r2SCAN+rVV10 predicts that TlBa3Br in P21/m has an electrons per atom (filled shells, Br 4p) of 5.8 and a band centre from the Fermi level (filled shells, Br 4p) of -5.68 eV.
r2SCAN+rVV10 predicts that PbZnIn2Br6 in R-3 has a quadrupole coupling size (Br) of 149 MHz and a highest NQR line (Br) of 74.4 MHz.
hybrid DFT (HSE06) gives ZrMo2O8 in C2/c (-0.8% uniaxial strain along [010]) a computed smallest direct gap of 4.442 eV.
DFT (r2SCAN) gives MgGd2O2Se2 in P42/nmc an energy above hull of 29 meV/atom, a cohesive energy of 5.70 eV/atom and a density of 6.30 g/cm³.
DFT (PBEsol) gives Al3AgCoPdHf3 in P-6 an energy of formation of -0.53 eV per atom.
DFT (r2SCAN) predicts that ScMgAg3 in Cmcm has an energy of formation of -0.22 eV per atom.
r2SCAN+rVV10 predicts that C13H16O4 in P21 has a mean Bader basin volume (C) of 8.6 Å³, a mean Bader basin volume (H) of 6.5 Å³ and a mean Bader basin volume (O) of 15.6 Å³.
r2SCAN+rVV10 gives P6/mmm VB2 (10-12)/Fm-3m HfO2 (110) (remark: this method failed a lab check: work of separation) a work of separation of 2.21 J/m².
DFT (r2SCAN) predicts that Fe6Al2H in Fm-3m has a volume of 11.0 Å³ per atom.
r2SCAN+U gives Mn(PO4)F in P-1 (at 600 K) a lattice thermal conductivity of 6.1 W/(m K), an isotopically pure lattice thermal conductivity of 6.1 W/(m K), a lattice thermal conductivity in 100 nm grains of 4.9 W/(m K), a lattice thermal diffusivity of 1.9 mm²/s, an isochoric heat capacity of 3.24 MJ/(m³ K) and a heat capacity weighted anharmonic linewidth percent of frequency of 2.5.
DFT (r2SCAN) gives Cu4AuCa2As3 in P-4m2 ((001) in-plane biaxial strain of -1.2%) a strain normal to the (001) plane of 1.264 %.
DFT (r2SCAN) predicts that the (13-1) surface of Ba2Sr3P3H in C2/m has a surface energy of 0.58 J/m².
DFT (r2SCAN) gives AlCuPd2Sc4 in R-3m a nearest neighbours (Sc–Cu) of 2.75 Å, a nearest neighbours (Sc–Pd) of 2.78 Å and a nearest neighbours (Sc–Al) of 2.90 Å.
r2SCAN shifted to the HSE06 gap gives NbUKO6 in Pnma a refractive index at long wavelengths of 2.03, an electronic permittivity of 4.13, a refractive index at 589 nm of 2.09, a birefringence at long wavelengths of 0.058, a birefringence at 589 nm of 0.057 and a Abbe number of 24.
DFT (r2SCAN) predicts that the 121Sb Mössbauer effect in ZnSbF5 in C2/c has an isomer shift against InSb (Sb) of -7.35 mm/s, a quadrupole coupling (Sb) of 11.02 mm/s, a field gradient Vzz (Sb) of -25.1 ×10²¹ V/m² and a field gradient's asymmetry (Sb) of 0.54.
r2SCAN+rVV10 predicts that In2Sr3As4 in C2/c has a nearest neighbours (In–As) of 2.62 Å and a nearest neighbours (Sr–As) of 3.03 Å.
r2SCAN+rVV10 gives Ge–Te–Se glass (47 at.% Ge, 22 at.% Te and 31 at.% Se) (remark: a learned potential made the glass; this method failed its lab check; its conductivities tend to be low) a Allen-Feldman thermal conductivity (100 K) of 0.163 W/(m K), a Allen-Feldman thermal conductivity (150 K) of 0.173 W/(m K), a Allen-Feldman thermal conductivity (200 K) of 0.177 W/(m K), a Allen-Feldman thermal conductivity (250 K) of 0.178 W/(m K), a Allen-Feldman thermal conductivity (400 K) of 0.181 W/(m K) and a Allen-Feldman thermal conductivity (500 K) of 0.181 W/(m K).
DFT (r2SCAN) predicts that Al2ZnAu5 in C2/c has a computed band gap with spin-orbit coupling of 0.00 eV.
DFT (r2SCAN) predicts that Mo2DySbO9 in C2/c (remark: 4f levels left out) has an energy above hull of 0.0 meV/atom, a density of 5.10 g/cm³ and a formation energy with spin-orbit coupling of -2.392 eV/atom.
r2SCAN+rVV10 predicts that I4/mcm Zr2Ni (110)/P6/mmm TaB2 (0001) has a work of separation of 6.29 J/m², a shortest distance across of 2.44 Å and a contact potential of -2.79 eV.
r2SCAN with HSE06 band edges gives Nb replacing Ti (Nb_Ti) in ordered Hf0.5Ti0.5O2 in I41/a (remark: further charges may be stable) a unpaired electrons (charge +1) of 0.00 and a unpaired electrons (charge 0) of 1.
r2SCAN and HSE06 predicts that Cr2VS4 in Cm has an electronic permittivity of 11.1, an ionic permittivity of 3.75, a refractive index of 3.33, a birefringence of 0.319, a reflectance below the gap of 0.290 and an electronic polarisability of 21.3 Å³ per formula unit.
hybrid DFT (HSE06) gives Zr replacing Sc (Zr_Sc) in perovskite ScYO3 a transition level above valence band (+1/0) of 5.50 eV, a transition level below conduction band (+1/0) of 0.83 eV, a transition level above valence band (0/-2) of 5.52 eV, a transition level below conduction band (0/-2) of 0.81 eV, a transition level above valence band (-2/-3) of 6.32 eV and a transition level below conduction band (-2/-3) of 0.01 eV.
r2SCAN+rVV10 gives SrCs6I8 in R-3 an energy of formation of -1.81 eV per atom.
As measured, Mg3Si4O12H2 (P-1) has a refractive index of 1.58 (talc, at 589 nm, single value for birefringent mineral) and a size of the birefringence of 0.05 (talc, at 589 nm, mean birefringence). r2SCAN+rVV10 shifted to the HSE06 gap gives Mg3Si4O12H2 in P-1 a refractive index at long wavelengths of 1.56, an electronic permittivity of 2.44, a refractive index at 589 nm of 1.57, a birefringence at long wavelengths of 0.001, a birefringence at 589 nm of 0.000 and a Abbe number of 88.
r2SCAN+rVV10 with HSE06 band edges predicts that a MoSeS/WS2 van der Waals heterostructure has an electron barrier from the lower sheet into the upper of -0.554 eV.
r2SCAN with HSE06 band edges predicts that a N vacancy (V_N) in Al7YN8 in Cm (site 2a: 0.7 0 0.01) (remark: further charges may be stable) has a unpaired electrons (charge +3) of 0.00, a unpaired electrons (charge +2) of 1, a unpaired electrons (charge +1) of 0.00, a unpaired electrons (charge 0) of 1 and a unpaired electrons (charge -1) of 0.00.
r2SCAN+rVV10 predicts that I-42d CuAlS2 (110)/F-43m GaP (110) has a work of separation of 1.65 J/m², a shortest distance across of 2.23 Å and an interface dipole of 0.137 eV.
DFT (r2SCAN) gives Ge2Zn3O5 in Cm a mean electron mass of 0.59 electron masses.
MACE-MPA-0 (machine-learned potential) gives ZrTaNb2N4 in P3m1 a shear modulus (Hill average) of 170.4 GPa, a Young's modulus (Hill average) of 435.3 GPa, an elastic constant C11 of 573.2 GPa, an elastic constant C12 of 201.5 GPa, an elastic constant C13 of 210.5 GPa and an elastic constant C33 of 541.4 GPa.
In the lab, WPb2O5 (C2/m) shows a band gap of 3.9 eV (powder, UV/Vis reflectance absorption edge). DD-RSH-CAM with spin-orbit coupling predicts that WPb2O5 in C2/m has a computed band gap of 4.80 eV.
r2SCAN+rVV10 predicts that UYTl2S4 in P2/m has a mean electron mass of 1.20 electron masses.